r2SCAN+rVV10 run on Mg3Ga2Se6 (space group R3), at 600 K finished: cubic forces at classical thermal displacements percent of harmonic = 28, four phonon percent of heat carrying phonons scattering = 15, tunnelling percent of conductivity = 8
r2SCAN + spin-orbit coupling run on orthorhombic Cu₂TlCsI₄ (space group I222) finished: valence spin splitting = 98 meV, conduction spin splitting = 250 meV, conduction spin splitting coefficient α = 1.2 eV Å
r2SCAN run on tetragonal InZn₅ (space group P4/mmm) (remark: elastically unstable) finished: density = 7.48 g/cm³
r2SCAN+rVV10 run on a-Sn₀.₇₃W₀.₁₉In₀.₀₈O₂.₁₅ (remark: a learned potential made the glass) finished: harmonic heat capacity (100 K) = 0.154 J/(g K), harmonic heat capacity (150 K) = 0.226 J/(g K), harmonic heat capacity (200 K) = 0.282 J/(g K), harmonic heat capacity (250 K) = 0.323 J/(g K), harmonic heat capacity (300 K) = 0.355 J/(g K), harmonic heat capacity (400 K) = 0.396 J/(g K)
r2SCAN+rVV10 run on CaB₂O₄-I finished: volume = 10.8 Å³ per atom [measured: volume 10.98 Å³/atom (diffraction)]
r2SCAN + spin-orbit coupling run on trigonal SrPb₂B₂O₆ (space group P-3) finished: r2SCAN gap with the coupling = 3.59 eV
HSE06 with spin-orbit coupling run on monoclinic CsSbS₂ (space group P2₁/c) finished: excess of the least direct gap over the band gap by HSE06 with spin-orbit coupling = 0.17 eV, narrowing of HSE06's band gap by spin-orbit coupling = 0.02 eV
r2SCAN run on orthorhombic Rb₅SbO₄F₂ (space group Amm2) finished: nearest neighbours (Sb–O) = 1.89 Å, nearest neighbours (Rb–O) = 2.73 Å, nearest neighbours (Rb–F) = 2.74 Å